Calculated properties

| Compound | Symmetry | System | Functional | Result | experiment |
|---|---|---|---|---|---|
| wurtzite boron phosphide | - | - | DFT-HSE06 | lattice thermal conductivity along the most conductive direction at 300 K from the Boltzmann transport equation with HSE06 504.44 W/(m K) | - |
| La4O12Ti3 | #148 | temperature: 300 | DFT-HSE06 | lattice thermal conductivity along the most conductive direction at 300 K from the Boltzmann transport equation with HSE06 2.72 W/(m K); average lattice thermal conductivity without isotope scattering at 300 K from the Boltzmann transport equation using HSE06 2.60 W/(m K); HSE06-BTE ratio of four-phonon to total scattering for heat-conducting modes at T = 300 K 13.0 %; Λ_50 at 300 K (phonon BTE, HSE06) 19.0 nm; aa component of the lattice thermal conductivity tensor at 300 K (phonon Boltzmann equation, DFT-HSE06) 2.72 W/(m K); κ_ph,b (300 K, HSE06 BTE) 2.72 W/(m K) | - |
| BaGa2S6Si | #1 | temperature: 300 | DFT-HSE06 | lattice thermal conductivity along the most conductive direction at 300 K from the Boltzmann transport equation with HSE06 0.89 W/(m K); average lattice thermal conductivity without isotope scattering at 300 K from the Boltzmann transport equation using HSE06 0.85 W/(m K); HSE06-BTE ratio of four-phonon to total scattering for heat-conducting modes at T = 300 K 14.3 %; Λ_50 at 300 K (phonon BTE, HSE06) 13.9 nm; aa component of the lattice thermal conductivity tensor at 300 K (phonon Boltzmann equation, DFT-HSE06) 0.77 W/(m K); κ_ph,b (300 K, HSE06 BTE) 0.84 W/(m K) | - |
| CuPt-ordered Ga0.5Al0.5As | - | - | DFT-HSE06 | lattice thermal conductivity along the most conductive direction at 300 K from the Boltzmann transport equation with HSE06 46.49 W/(m K) | - |
| Mo5O16Te | #28 | - | DFT-HSE06 | lattice thermal conductivity along the most conductive direction at 300 K from the Boltzmann transport equation with HSE06 2.10 W/(m K) | - |
| Be2Ho2O7Si | #113 | temperature: 300 | DFT-HSE06 | lattice thermal conductivity along the most conductive direction at 300 K from the Boltzmann transport equation with HSE06 8.44 W/(m K); average lattice thermal conductivity without isotope scattering at 300 K from the Boltzmann transport equation using HSE06 7.12 W/(m K); HSE06-BTE ratio of four-phonon to total scattering for heat-conducting modes at T = 300 K 7.7 %; Λ_50 at 300 K (phonon BTE, HSE06) 97.2 nm; aa component of the lattice thermal conductivity tensor at 300 K (phonon Boltzmann equation, DFT-HSE06) 6.44 W/(m K); κ_ph,b (300 K, HSE06 BTE) 6.44 W/(m K) | - |
| GaO5SbSr | #2 | temperature: 300 | DFT-HSE06 | lattice thermal conductivity along the most conductive direction at 300 K from the Boltzmann transport equation with HSE06 8.34 W/(m K); average lattice thermal conductivity without isotope scattering at 300 K from the Boltzmann transport equation using HSE06 6.00 W/(m K); HSE06-BTE ratio of four-phonon to total scattering for heat-conducting modes at T = 300 K 8.1 %; Λ_50 at 300 K (phonon BTE, HSE06) 32.5 nm; aa component of the lattice thermal conductivity tensor at 300 K (phonon Boltzmann equation, DFT-HSE06) 5.89 W/(m K); κ_ph,b (300 K, HSE06 BTE) 4.87 W/(m K) | - |
| AgGaS4Zn2 | #121 | temperature: 300 | DFT-HSE06 | lattice thermal conductivity along the most conductive direction at 300 K from the Boltzmann transport equation with HSE06 5.88 W/(m K); average lattice thermal conductivity without isotope scattering at 300 K from the Boltzmann transport equation using HSE06 5.76 W/(m K); HSE06-BTE ratio of four-phonon to total scattering for heat-conducting modes at T = 300 K 23.0 %; Λ_50 at 300 K (phonon BTE, HSE06) 136.5 nm; aa component of the lattice thermal conductivity tensor at 300 K (phonon Boltzmann equation, DFT-HSE06) 5.88 W/(m K); κ_ph,b (300 K, HSE06 BTE) 5.88 W/(m K) | - |
| 1T-SnSe2 | P-3m1 | temperature: 300 | HSE06+D3 | lattice thermal conductivity along the most conductive direction at 300 K from the Boltzmann transport equation with HSE06 9.56 W/(m K); average lattice thermal conductivity without isotope scattering at 300 K from the Boltzmann transport equation using HSE06 7.22 W/(m K); HSE06-BTE ratio of four-phonon to total scattering for heat-conducting modes at T = 300 K 4.3 %; Λ_50 at 300 K (phonon BTE, HSE06) 30.2 nm; aa component of the lattice thermal conductivity tensor at 300 K (phonon Boltzmann equation, DFT-HSE06) 9.56 W/(m K); κ_ph,b (300 K, HSE06 BTE) 9.56 W/(m K) | thermal conductivity 6.9 W/(m K) (single crystal, in the basal plane, 300 K, laser flash) |